DFT results

Crystal & Symmetry & Case & Method & Remark & Result & observed \\
\hline
MgZnSe2 & R3m & Nd on Zn's site & HSE & 4f levels left out & (0/1+) level relative to the valence band maximum 2.73 eV; (0/1+) level's depth below the conduction band minimum 0.04 eV & - \\
Ba₂AgAu₃Bi₄ & P4̄m2 & - & r2SCAN+rVV10 & - & average imaginary part of the interband relative permittivity (800–2500 nm) 18 & - \\
rhombohedral PrAlO₃ & - & - & PBE+D3 & - & bulk elastic modulus 192 GPa & - \\
Nb₂Be₁₇ & R3̄m & hole carriers & r2SCAN + SOC & The undoped crystal's own electrons and holes change the coefficient by 10 μV/K or more up to 10²¹ per cm³ at 300 K, up to 10²¹ at 600 K and up to 10²¹ at 900 K, and the second set's often at heavier doping and lower temperature too. Those values hang on the overlap, and on giving electrons and holes the same relaxation time & (PF/τ)_max (300 K) 0.74 ×10¹⁰ W/(m K² s); (PF/τ)_max (600 K) 2.5 ×10¹⁰ W/(m K² s); (PF/τ)_max (900 K) 4.4 ×10¹⁰ W/(m K² s) & - \\
β-Ga₂O₃ & - & complex of a C dopant on an O site and a Ge dopant on a Ga site & HSE & C_O–Ge_Ga(+5) may not be converged; the host may rearrange around C_O–Ge_Ga(+5) & binding energy Eb (C_O[4+] + Ge_Ga[1+] -> (C_O-Ge_Ga)[5+], positive means attraction) -1.62 eV & - \\
CuNbN₂ & R3̄m & - & HSE & - & theoretical electronic band gap 1.16 eV & optical gap 1.3 eV (optical absorption onset) \\
NbPt2 & Fd-3m & - & optB86b-vdW & - & electronic density of states near the Fermi level (within about 0.2 eV) 1.173 states/eV per atom & - \\
BaCaF₄ & Cmcm & - & r2SCAN+D3(BJ) & - & average high-frequency dielectric constant 2.119; n_avg (long-wavelength limit, mean over directions) 1.456 & - \\
MgCd2ZnO4 & Imma & - & GGA-PBEsol & - & lowest optical-branch frequency at the BZ center (negative for an imaginary mode) 99.65 cm⁻¹ & - \\
cubic SnTe & - & - & LMBJ & - & theoretical electronic band gap 0.24 eV & band gap 0.18 eV (NaCl type, 300 K) \\
CaB₂S₄ & I4/m & - & r²SCAN & doubtful & effective mass of electrons 1.69 mₑ & - \\
EuPtSn & Pnma & - & r²SCAN & - & shear elastic modulus 32.3 GPa; Young modulus 86.3 GPa; Poisson's ratio ν 0.34; ρ_calc 11 g cm⁻³; K 87.3 GPa; universal anisotropy index A^U 0.31 & - \\
GaCrV₃Se₈ & R3m & - & r²SCAN & - & average Bader charge of Ga 1.08 e; average Bader charge of Cr 1.24 e; average Bader charge of V 1.39 e; average Bader charge of Se -0.81 e & - \\
Sc₉MgIn₂ & P4/mmm & - & r²SCAN & - & electric field gradient (EFG) Vzz at magnesium nuclei -0.46 ×10²¹ V/m²; EFG asymmetry parameter η at the Mg site 0.00; size of the Mg NMR quadrupolar coupling CQ 2.20 MHz; highest-frequency Mg NQR line 0.660 MHz; electric field gradient (EFG) Vzz at indium nuclei 0.83 ×10²¹ V/m²; EFG asymmetry parameter η at the In site 0.00 & - \\
Ti₂ZrNi₄Sb₄ & I4̄2m & shear strain of +1.5% between the [100] and [001] directions & r²SCAN & without LO-TO splitting & highest phonon wavenumber at q = 0 (without LO–TO splitting) 272 cm⁻¹ & - \\
tetragonal scheelite BiVO₄ & - & Cd dopant on a vanadium site, 1/4 substitution & AM05 & - & M_tot per cell 0.945 μ_B; largest local spin magnetic moment μ_spin 0.178 μ_B & - \\
Sc₄Hf₃TiN₈ & R3̄m & - & r²SCAN & - & N 2p orbital occupancy per atom 4.2; normalized first moment of the occupied N 2p projected density of states about EF -4.93 eV & - \\
LiNbSeS & P-3m1 & - & r²SCAN & - & ΔHf -1.36 eV per atom & - \\
NaCl-type CsH(111) slab & - & outermost layer half a plane of Cs, subsurface H & r2SCAN+rVV10 & - & Cs surface-atom displacement along the outward normal, referenced to the slab center -0.32 angstrom & - \\
LiInO2 & I41/amd & - & derived from HSE06, and from the study of doping limits (r2SCAN, against HSE06's band edges) & - & separation of the n-type and p-type Fermi-level pinning energies 2.13 eV & - \\
Cu₇GaSi₂ & I4/mmm & - & r²SCAN & - & Im ε_inter at ħω = 3 eV 6.6; Im ε_inter at ħω = 5 eV 7.1 & - \\
C₂₁H₁₆N₂O & Cc & - & r2SCAN+rVV10 shifted to the HSE06 gap & - & theoretical absorption onset relative to the band gap 0.00 eV; direct absorption onset at α = 10 μm⁻¹ 2.27 eV; 589 nm absorption coefficient due to k-conserving transitions 0.00 per μm; theoretical maximum power conversion efficiency of a 0.5 μm thick solar cell from direct absorption 16.7 % & - \\
Ba₆TeSe₂S₃ & C2/m & 600 K & r2SCAN+rVV10 & - & phonon thermal conductivity 1.7 W/(m K); isotope-pure lattice thermal conductivity (LTC) 1.7 W/(m K); lattice contribution to the thermal conductivity with 100 nm grains 1.3 W/(m K); phonon thermal diffusivity Dph 1.5 mm²/s; CV/V 1.16 MJ/(m³ K); heat-capacity-weighted mean anharmonic linewidth relative to frequency (%) 4.7 & - \\
Ti₄IrAg & P4/mmm & - & MACE-MPA-0 (machine-learned potential) & - & bulk elastic modulus 146 GPa & - \\
HfNiSi₃ & Cmmm & - & r²SCAN & - & Hf 5d orbital occupancy per atom 3.3; normalized first moment of the occupied Hf 5d projected density of states about EF -3.59 eV; Ni 3d orbital occupancy per atom 8.9; normalized first moment of the occupied Ni 3d projected density of states about EF -3.98 eV; Si 3p orbital occupancy per atom 2.9; normalized first moment of the occupied Si 3p projected density of states about EF -5.17 eV & - \\
tetragonal Fe₂B & I4/mcm & dilute Nb dopant on a Fe site & r²SCAN & with a chemical potential of -0.19 eV for the replaced atom & dissolution energy from the elemental solute 0.69 eV & - \\
SnZnS2 & - & sheet, two layers, parallel, S over S & HISS & - & electronic density of states near the Fermi level (within about 0.2 eV) 0.188 states/eV per atom & - \\
LuCuOS & P4/nmm & - & r2SCAN shifted to the HSE06 gap & - & static index of refraction (electronic only) 2.52; electronic part of the relative permittivity (εel) 6.34; index of refraction at 589 nm 2.66; long-wavelength birefringence 0.095; Δn at 589 nm 0.139; direct absorption onset at α = 1 μm⁻¹ 2.57 eV & - \\
BaCo(AsO₄)₂ & R3̄ & - & r2SCAN+U & - & energy above the convex hull 89 meV per atom; ρ_calc 5.03 g cm⁻³ & - \\
Sb₂PTe₃ & Cm & uniaxial strain ε = +0.5% along [001] & r2SCAN+D3(BJ) & doubtful: the cells may differ in a second way, such as a distortion that only some of them made, so their differences needn't come from the stated change & ρ_calc 6.044 g cm⁻³; avg. NN distance rNN 2.773 angstrom; smallest first-neighbour distance of phosphorus 2.524 angstrom; maximum first-shell bond length around phosphorus 3.582 angstrom; ⟨ε⊥⟩ -0.377 % & - \\
TlCuAsO₄ & C2/c & - & r²SCAN & - & ω_max 890 cm⁻¹; maximum ωLO(Γ) 889 cm⁻¹; DOS-weighted average phonon frequency ωav 338 cm⁻¹; Debye temperature ΘD based on the mean phonon frequency ⟨ω⟩ 649 K; largest phonon DOS gap 95 cm⁻¹; ZPVE 62.9 meV per atom & - \\
W₂MoSe₄S₂ & P3m1 & - & HSE06 + SOC & - & undoped Seebeck coefficient α at 600 K (scattering rate ∝ DOS) -136 μV/K; undoped Seebeck coefficient α at 900 K (scattering rate ∝ DOS) -166 μV/K & - \\